As3La4Se in Pmmm, orthorhombic by r²SCAN+rVV10 → real part of the relative permittivity at 633 nm 9.6, ε_2 at 633 nm 6.0
In6LaY (111) surface in P4/mmm, tetragonal by r²SCAN → work function Φ 3.67 eV
Al6GeHf2 in C2/m, monoclinic by r²SCAN → imaginary part of the interband dielectric function at 0.5 eV 73, imaginary part of the interband dielectric function at 0.75 eV 57, imaginary part of the interband dielectric function at 1 eV 55, imaginary part of the interband dielectric function at 1.25 eV 51, imaginary part of the interband dielectric function at 1.5 eV 39, imaginary part of the interband dielectric function at 2 eV 31
Cr2S3 in R-3c by r²SCAN → mean Bader basin volume V_Bader of Cr 9.7 Å3, mean Bader basin volume V_Bader of S 22.0 Å3
RbPaCl14 in P1 by r²SCAN+rVV10 → E above hull 127 meV/atom, cohesive energy per atom 2.75 eV/atom, crystal density 2.91 g/cm³, formation energy per atom including spin-orbit coupling -1.124 eV/atom
Cl8Fe2Pb in C2/m, monoclinic by r²SCAN+U+rVV10 → electric field gradient V_zz at Pb -12.0 ×10²¹ V/m², EFG asymmetry (Pb) 0.69, electric field gradient V_zz at Fe -4.49 ×10²¹ V/m², EFG asymmetry (Fe) 0.21
Rh2AgGe in Fm-3m by r²SCAN → incompressibility 199 GPa
monoclinic HfO2, Sr_{Hf}–S_{O} pair by HSE (remark: S_O–Sr_Hf(+4) may not be converged; shallow levels aren't counted) → most positive stable charge state 4 e
FeInY2 in P4/mmm, tetragonal by r²SCAN → logarithmic derivative of the magnetic moment with respect to volume 0.66, B 64.0 GPa
Al2BaPdPt in P4/nmm, tetragonal by r²SCAN → ρλ along the worst axis 36.3 ×10⁻¹⁶ Ω m²
Au4Cu4Sn in I4/m, tetragonal by r²SCAN → σ_abs/V for a small spherical nanoparticle in water at λ = 400–700 nm 20 μm²/μm³, σ_abs/V for a small spherical nanoparticle in water at λ = 700–1350 nm 2.5 μm²/μm³
TiVZn in P21/m, monoclinic by r²SCAN → second-order elastic constant C46 7.8 GPa
B2GaNb2Ru5 in P4/mbm, tetragonal by r²SCAN → CIELAB lightness 79, color coordinate a* 0.00, CIELAB b* 2, chroma in the CIE L*a*b* colour space 2
O6Sn2Zr in P-31m, trigonal by rigid-ion Morse (force field) → lowest zone-center optical phonon frequency (negative if imaginary) 125.2 cm^-1
CoInMn2 in F-43m, cubic, -1.5% biaxial strain parallel to (111) by HISS (remark: not the ground state) → total magnetic moment per atom 2.72 μ_B/atom [expt.: unstrained CoInMn2 (F-43m): saturation moment per atom 0.475 μB (polycrystal, 5 K, SQUID)]
Sr3Au4In2Ga2 in P-3m1 by r²SCAN → wavelength at the reflectance minimum 490 nm, reflectance at the dip minimum 49 %
IrNbSe4 in Cm, monoclinic by r²SCAN → r2SCAN E_g w/o SOC 0.37 eV
As2SeTe2 in R-3m, rhombohedral by r²SCANh → theoretical energy band gap 0.96 eV [expt.: As2SeTe2 (amorphous): optical gap 1.2 eV (absorption gap extrapolated to 0 K)]
Sc3VO7 in C2221, electrons by HSE06+SOC → max. power factor/τ (T = 300 K) 8.9 ×10¹⁰ W/(m K² s), max. power factor/τ (T = 600 K) 20 ×10¹⁰ W/(m K² s), max. power factor/τ (T = 900 K) 27 ×10¹⁰ W/(m K² s)
In3Ni2Y2 in C2/m, monoclinic by r²SCAN → bandwidth of hyperbolic dispersion 0.00 eV, interband ε_2 averaged over 800–2500 nm 35
GeRh3Sr2 in R-3m, rhombohedral by r²SCAN → R(450 nm) 51 %, R(550 nm) 59 %, R(633 nm) 58 %, R(650 nm) 58 %
Ba2NiO12Te3 in R-3m, rhombohedral by r²SCAN+U → total magnetic moment per atom 0.00 μ_B/atom
α-N4Si3, point defect Zn_{i}, at the allowed chemical potentials that minimize its formation energy by r²SCAN with HSE06 band edges (remark: further charges may be stable) → E_form (E_F at midgap) 3.52 eV
CdHgSe4Zn2 in Cm, monoclinic, uniaxial [100] strain of +1% by GGA-PBEsol → theoretical energy band gap 0.28 eV